Simulation summary

| Compound | Symmetry | Case | Functional | Remark | Result | experimental value |
|---|---|---|---|---|---|---|
| LiMgFeF6 | Cmm2 | - | r2SCAN+U | - | calculated minimum direct band gap 3.23 eV | - |
| Cs2Ag2Cl | I4/mmm | spin-unpolarized | vdW-DF3-opt2 | - | calculated band gap 0.00 eV | - |
| Ga3O3(PO4) | R3m | - | r²SCAN | - | ρ 4.81 g/cc; energy above the convex hull of competing phases -2 meV/atom; atomisation energy per atom 5.10 eV per atom | density 4.807 g/cm³ (single crystal, 293 K, X-ray density, single-crystal XRD) |
| Mg3Co5B2 | Pbam | double counting: fixed, kelvin: 600 | PBEsol+DMFT at 600 K with a fixed double counting | - | magnetic-ion contribution to the states at the poorer edge of the DMFT gap (0 if there is no gap or a wide band sets it) 0.0 % | - |
| CuCo2InTe4 | I-42m | - | r2SCAN+rVV10 | - | largest site-resolved magnetic moment 2.19 μB; magnetization 0.00 T; min(E_non-FM) − EFM -170 meV per magnetic atom | - |
| Mg3NiPt2Sn3 | I-4m2 | wavelength: 633, thickness: 10 | r²SCAN | - | spectrally averaged (400–700 nm) volume-normalised absorption of a small nanosphere in water 37.7 μm² per μm³; spectrally averaged (700–1350 nm) volume-normalised absorption of a small nanosphere in water 2.5 μm² per μm³; mean imaginary relative permittivity ε″ due to interband transitions in the 800–2500 nm range 25.5 | - |
| half-Heusler YNiSb | - | uniaxial [001] strain of -1.5% | PET-OMat-S (machine-learned potential) | - | average κL at 300 K 8.475 W/(m K); κL (⊥ c, 300 K) 8.110 W/(m K); lattice thermal conductivity parallel to c (300 K) 9.207 W/(m K); average lattice thermal conductivity of the isotopically pure crystal at 300 K 8.706 W/(m K) | unstrained YNiSb (F-43m): thermal conductivity 2.3 W/(m K) (300 K, lattice part) |
| MoCu | P4/mmm | - | GGA-PBE | without LO-TO splitting | top zone-centre optical mode 246 cm^-1 | - |
| ZnTiSb2 | R3m | - | r2SCAN+rVV10 | doubtful: it includes the strain energy of another functional's geometry | ΔHf -0.06 eV per atom | - |
| COS | R3m | - | HSE | - | calculated band gap 6.10 eV | - |
| HfVMo | Imma | - | GGA-PBE | - | magnetization M 0.00 μB/atom | - |
| ThCo2 | P6/mmm | - | r²SCAN | - | ΔHf -0.08 eV per atom | - |
| TiSiC2 | P-4m2 | -2.4% (110) biaxial strain | PET-MAD-S 1.6 (machine-learned potential) | - | ΔE vs. the undeformed cell 10.37 meV/atom; mean in-plane stress σ∥ (positive = tensile) -6.108 GPa | - |
| Lu(OH)3 | P63 | - | r2SCAN+rVV10 | - | calculated band gap 4.81 eV | - |
| GaAl2P2Sb | P3m1 | uniaxial [0001] strain of +3% | GGA-PBEsol | - | lowest q = 0 optical phonon frequency ν_opt (minus sign if imaginary) 60.03 cm^-1 | - |
| Ga(OH)F2 | Cc | - | r²SCAN | - | magnetization M 0.00 μB/atom | - |
| wurtzite AlN | P63mc | - | r2SCAN+rVV10 | - | V/N 10.4 Å^3/atom | volume 10.43 Å³/atom (diffraction) |
| KNi2TeS | I4mm | - | r²SCAN | the magnetic order is undecided | largest site-resolved magnetic moment 0.77 μB; magnetization 0.19 T; absolute DOS spin polarization at EF 41 %; min(E_non-FM) − EFM 3 meV per magnetic atom | - |
| RuOF3 | I4/m | - | r2SCAN+rVV10 | - | magnetization M 0.00 μB/atom | - |
| ScNbO4 | P21/c | - | HSE | - | calculated minimum direct band gap 3.49 eV | ScNbO4 (monoclinic wolframite-type, P2/c): band gap 4.8 eV (powder, UV-vis diffuse reflectance) |
| ZnTe, doped with 10^16.15 cm⁻³ As, grown at 550 °C with anion share 0.5 | - | - | r2SCAN | - | common logarithm of the number of holes per cubic centimeter 17.02; dopant chemical potential relative to saturation -0.922 eV | - |
| HfTiCN | P3m1 | - | GGA-PBEsol | - | ΔHf -0.84 eV per atom | - |
| KGeI3 | R-3 | - | optB86b-vdW | - | ΔHf -0.77 eV per atom | - |
| Zr10ReSb5 | I422 | - | r²SCAN | - | net transport spin polarization along the majority-spin direction 0.0 %; lowest plasma frequency ωp along any direction 1.53 eV; plasma frequency maximized over polarization directions 3.01 eV; product of bulk resistivity and electron mean free path 28.1 10⁻¹⁶ Ω m²; ρ0λ along the optimal transport axis 15.1 10⁻¹⁶ Ω m²; resistivity × electron MFP, worst axis 49.0 10⁻¹⁶ Ω m² | - |
| Co2ClF3 | R-3m | - | r2SCAN+U | - | magnetization M 1.00 μB/atom | - |
| PaCuP2 | P3m1 | - | r²SCAN | - | ΔHf -0.77 eV per atom | - |
| CdZn2S3 | P3m1 | - | r2SCAN+D3(BJ) | - | mh* (harmonic average over directions) 0.459 m_e | - |
| Ti6RuRh | Pm-3 | - | r²SCAN | - | calculated band gap 0.00 eV | - |
| HfNbC2 | P4/mmm | cell parameters taken from TaNbC2 | r²SCAN | - | DOS within ~0.2 eV of EF 0.267 states/eV per atom; Fermi-surface average of vF 7.786 10⁵ m/s | - |
| HgCd2S2Se | P3m1 | -0.8% (0001) biaxial strain | GGA-PBEsol | - | ΔE vs. the undeformed cell 1.101 meV/atom; mean in-plane stress σ∥ (positive = tensile) -0.760 GPa | - |
| orthorhombic SiP2 | Pnma | - | an independent-particle absorption spectrum (r2SCAN, shifted to HSE06's gap) | - | Δn at 589 nm 0.382; 589 nm refractive index 3.15; calculated absorption onset relative to the band gap 0.26 eV | - |
| SrSnSe2 | Cc | - | optB86b-vdW | - | ρ 5.16 g/cc | - |